Calculated properties

- tetragonal Ag2HgI4 (silver tetraiodomercurate) [P-42m]: HSE06 hybrid DFT theoretical energy band gap 2.03 eV; vs observed: Ag2HgI4 (I-4): band gap = 2.45 eV (nanostructure, diffuse reflectance)
- β-indium monoselenide, [11-20], [1-100] shear strain component = +3.38%: PBEsol+D3(BJ) theoretical energy band gap 0.39 eV; vs observed: unstrained InSe (P63/mmc): band gap = 1.27 eV (300 K, optical absorption)
- orthorhombic LaCoZr2N4 [Cmcm]: r2SCAN meta-GGA theoretical energy band gap 0.00 eV
- Ba2Te3O10 [C2/m]: HSE06 hybrid DFT theoretical energy band gap 1.38 eV
- orthorhombic Li2Cu2SiTe3Se [Pnma]: HSE06 with spin-orbit coupling theoretical energy band gap 1.41 eV
- monoclinic BaLaNiPaO6 [Pc]: r2SCAN+U theoretical energy band gap 3.08 eV
- monoclinic CmCH [C2/m]: HSE06 hybrid DFT theoretical energy band gap 0.00 eV
- trigonal Ta5VCN5 [P3m1]: DFT-LDA theoretical energy band gap 0.00 eV
- rock-salt silver bromide: HSE06+D3 theoretical energy band gap 2.02 eV; vs observed: band gap = 2.68 eV (4.2 K, analysis of the indirect optical absorption edge)
- triclinic AgC3N2H6S [P-1]: HSE06 hybrid DFT theoretical energy band gap 4.41 eV
- monoclinic Rb2YUSe4 [P2/m]: HSE06 hybrid DFT theoretical energy band gap 0.94 eV
- triclinic Mg3Fe4V6O24 [P-1]: r2SCAN+U theoretical energy band gap 2.67 eV